DFT results

| Formula | Space group | System | experiment | Method | Remark | Result |
|---|---|---|---|---|---|---|
| β-LiAl | Fd-3m | - | - | r2SCAN | - | magnetization M 0.0 μB per atom |
| wurtzite zinc oxide | - | (0001) in-plane biaxial strain of -2.25% | unstrained ZnO (P63mc): shear modulus 45.6 GPa (polycrystal, 298 K, density 5700 kg/m3, read from graph), Young's modulus 123.5 GPa (polycrystal, 298 K), C11 209.7 GPa (single crystal, 300 K); unstrained ZnO (wurtzite, P63mc): hole mass 0.59 m_e, C12 119.7 GPa | PBEsol | - | directional harmonic mean hole mass ⟨1/mh*⟩⁻¹ 0.408 m_0; G_VRH 37.44 GPa; modulus of elasticity (Hill average) 104.2 GPa; C11 205.2 GPa; C12 134.2 GPa |
| cubic HgBa2Ge | Fm-3m | - | - | r2SCAN | - | enthalpy of formation -0.6 eV atom⁻¹ |
| rhombohedral SnZn4KAs2 | R-3m | wavelength: 633, thickness: 10 | - | PBEsol | - | plasma energy (minimum over polarisation directions) 0.34 eV; reflectivity at 633 nm 38 %; plasmonic figure of merit −ε′/ε″ at 633 nm 0.00; L* value 68; redness (a*) 0.00; b* -5 |
| NbBr4 | C2/m | - | - | r²SCAN+D4 | - | enthalpy of formation -1.1 eV atom⁻¹ |
| monoclinic SnTaS4 | P2/m | 2D form, 3-layer | - | optB88-vdW | - | cleaving energy 0.5 J/m^2 |
| CsInBi | P4/nmm | - | - | r²SCAN+rVV10 | - | volume 42 Å³/atom |
| trigonal ordered W0.5Mo0.5STe | P3m1 | - | - | HSE06@PBE | - | calculated min. direct gap 1.863 eV |
| wurtzite aluminum nitride | P63mc | +1% biaxial strain in (10-10), no Poisson relaxation | - | PET-MAD-S 1.6 (machine-learned potential) | - | energy relative to the unstrained structure 2.958 meV per atom; mean biaxial stress (tension positive) 4.450 GPa |
| trigonal Mo2GaNaO8 | P-3m1 | - | - | r2SCAN | - | bulk modulus K 57 GPa |
| cubic rhenium trioxide | - | (111) in-plane biaxial strain of -2% | - | PBEsol | doubtful | DOS within ~0.2 eV of EF 0.211 states/eV per atom |
| orthorhombic ordered PbBr0.5Cl1.5 | Pmn21 | - | - | r²SCAN+rVV10 | - | enthalpy of formation -1.4 eV atom⁻¹ |